Table 9. Electron affinity of some elements
Element	EA (kJ/mol)
Ru	101
Pt	205
Sr	5.0
Os	104
Th	59
Na	53